Task: estimate the HSE06+D3 result for LuSeBr [Pmmn].
Answer: calculated minimum direct band gap 3.05 eV, ρ$_{calc}$ 6.58 g/cm^3 and energy relative to the most stable decomposition products 2 meV/atom

Q: What does PBEsol give for rhombohedral AlBiO$_{3}$ [R3m]?
A: The hole effective mass (harmonic mean over directions) is 1.367 m0.

Q: What does LDA give for orthorhombic Ni$_{4}$ZrHfSi$_{4}$ [Cmmm]?
A: The volume is 13 Å³/atom.

Q: What does r²SCAN+U give for orthorhombic Mn$_{2}$CsF$_{6}$ [Pmmm]?
A: The maximum on-site magnetic moment is 4.22 μB, the μ$_{0M}$ is 0.00 T and the energy change from FM to the most stable non-FM ordering is -14.8 meV per magnetic atom.

Task: estimate the VASP (PBEsol with hybrid band edges) result for GaAs grown in a hydrogen ambient (10^−1 bar, 950 °C, anion share 0.6) with Zn at a doping level of 10^18.3 cm⁻³ and given a post-growth anneal at 475 °C.
Answer: log10 p (cm^-3) 18.30, log10 of the compensating charge density in cm⁻³ 15.81 and chemical potential excess over saturation -0.979 eV

Task: estimate the r²SCAN result for monoclinic Ta$_{3}$HfB$_{4}$ [Pm].
Answer: net magnetic moment μ 0.0 μ_B/atom

Task: estimate the r²SCAN result for tetragonal InLi$_{3}$Ge$_{2}$ [I4$_{1}$/amd].
Answer: volume 17 Å³/atom

Q: What does LAK give for tetragonal Sr$_{2}$SO [P4/mmm] (remark: doubtful: it includes the strain energy of another functional's geometry)?
A: The mixing enthalpy with respect to Fm$\bar{3}$m SrO and Fm$\bar{3}$m SrS is 251.4 meV/atom.

Q: What does HSE06 give for orthorhombic SnCaO$_{3}$ [Imma]?
A: The calculated minimum direct band gap is 4.08 eV and the calculated band-gap energy (incl. SOC) is 3.97 eV.
In experiments on SnCaO3 (Pnma), the optical gap is 4.44 eV (at an unstated temperature).

Q: What does rev-vdW-DF2 give for monoclinic NO$_{2}$H$_{3}$F$_{4}$ [C2/m]?
A: The ρ$_{calc}$ is 1.84 g/cm^3 and the energy relative to the most stable decomposition products is 22 meV/atom.

Q: What does PBEsol give for rock-salt MgS [Fm-3m] (+3% uniaxial strain along [110])?
A: The volume is 18 Å³/atom.
In experiments on unstrained MgS (Fm-3m), the volume is 17.61 Å³/atom (diffraction).

Task: estimate the r²SCAN result for cubic OsMnGdH$_{6}$ [F$\bar{4}$3m].
Answer: calculated bandgap 0.0 eV

Q: What does r²SCAN+rVV10, averaged at 300 K give for trigonal Cd$_{2}$BaSb$_{2}$ [P$\bar{3}$m1]?
A: The avg. m$_{h}$* is 0.29 m0.

Q: What does r²SCAN+rVV10 give for hexagonal Mo$_{2}$Na$_{3}$Br$_{9}$ [P$\bar{6}$2m]?
A: The calculated bandgap is 2.3 eV.

Q: What does r²SCAN+rVV10 give for CdCl2-type NiCl$_{2}$ [R$\bar{3}$m]?
A: The net magnetic moment μ is 0.0 μ_B/atom.

Task: estimate the PBEsol result for trigonal AlBaGeH [P3m1] (remark: without LO-TO splitting).
Answer: maximum zone-center phonon frequency (no LO-TO splitting) 1248 cm-1
As measured, it has a highest zone-centre phonon of 1250 cm⁻¹ (powder, infrared and inelastic neutron scattering).

Q: What does PBEsol give for the (110) surface plane of 3C-SiC [F$\bar{4}$3m] (7.8 Å film, hydrogen-capped)?
A: The CBM depth below vacuum is 3.1 eV.

Task: estimate the DD-r²SCANH with spin-orbit coupling result for CsAlMo2O8 [P-3m1].
Answer: calculated bandgap 7.4 eV

Q: What does r²SCAN+rVV10 give for orthorhombic YCa$_{2}$NaO$_{4}$ [Pmmm]?
A: The E$_{form}$ is -3.2 eV/atom.

Q: What does r²SCAN+rVV10 give for orthorhombic Ta$_{2}$Mn$_{2}$KN$_{5}$ [Cmc2$_{1}$]?
A: The maximum on-site magnetic moment is 3.86 μB, the μ$_{0M}$ is 0.00 T and the energy change from FM to the most stable non-FM ordering is -143 meV per magnetic atom.

Task: estimate the HSE06 result for orthorhombic Bi$_{2}$Os [Pnnm].
Answer: volume 24 Å³/atom

Q: What does r²SCAN give for Sr2BrCl3 [Pn-3m]?
A: The ρ$_{calc}$ is 3.34 g/cm^3, the energy relative to the most stable decomposition products is 22 meV/atom and the cohesive energy (E$_{coh}$) is 4.20 eV/atom.

Task: estimate the r²SCAN result for AlB2-type NbB2 [P6/mmm].
Answer: frequency of the lowest Γ-point optical mode (negative values denote imaginary frequencies) 424.4 cm-1, basal-plane ρ$_{e}$-ph at room temperature 9.856 uOhm cm, phonon contribution to the c-axis resistivity at room temperature 9.805 uOhm cm, λ$_{ep}$ 0.800 and electron mean free path λ (300 K) 6.710 nm
In the lab, it shows a resistivity of 12 μΩ cm (298 K, probably sintered sample), a resistivity of 32 μΩ cm (hexagonal) and an electron–phonon coupling constant of 0.36 (polycrystal, by McMillan's formula, McMillan formula from calorimetric Tc and Debye temperature).

Q: What does PBEsol give for Ta2VCN2 [P3m1]?
A: The in-plane ρλ product is 8.897 10⁻¹⁶ Ω m², the Voigt-Reuss-Hill Poisson ratio ν$_{VRH}$ is 0.233, the longitudinal acoustic velocity (polycrystalline average) is 7.081 km/s, the transverse wave speed c$_{T}$ in a polycrystalline solid is 4.178 km/s and the Debye temperature from elastic constants is 636.8 K.

Task: estimate the PBE result for hexagonal Nb$_{2}$ZrB$_{6}$ [P6/mmm].
Answer: ρ$_{calc}$ 6.58 g/cm^3, energy relative to the most stable decomposition products -4 meV/atom, cohesive energy (E$_{coh}$) 7.24 eV/atom and electronic DOS g(E$_{F}$) 0.24 per eV per atom

Task: estimate the PET-OMat-S (machine-learned potential) result for orthorhombic Mo$_{2}$TaNb [Cmmm].
Answer: frequency of the lowest Γ-point optical mode (negative values denote imaginary frequencies) 84.21 cm-1

Task: estimate the r²SCAN result for LaGd2Au2In [P-3m1].
Answer: E$_{form}$ -0.8 eV/atom

Q: What does r²SCAN give for orthorhombic K$_{2}$SbF$_{5}$ [Cmcm]?
A: The ρ$_{calc}$ is 3.62 g/cm^3, the energy relative to the most stable decomposition products is -40 meV/atom and the cohesive energy (E$_{coh}$) is 3.91 eV/atom.

Q: What does HSE06 defect energies in mass action give for WS$_{2}$ grown at 900 °C (anion share 0.65) with Nb at a doping level of 10^18 cm⁻³ (remark: an upper limit)?
A: The log10 of the compensating charge density in cm⁻³ is 12.

Task: estimate the optB88-vdW result for a two-dimensional (2D) nanosheet of rhombohedral NiClI [R3m] (1 layer).
Answer: energy of cleavage 0.4 J m-2

Q: What does r²SCAN+U give for monoclinic CoCa$_{4}$O$_{5}$ [C2/m]?
A: The ρ$_{calc}$ is 3.86 g/cm^3 and the energy relative to the most stable decomposition products is 41 meV/atom.

Task: estimate the r²SCAN+rVV10 result for trigonal Pb$_{2}$SeBr$_{2}$ [P$\bar{3}$m1].
Answer: ρ$_{calc}$ 6.66 g/cm^3, energy relative to the most stable decomposition products 33 meV/atom and cohesive energy (E$_{coh}$) 3.24 eV/atom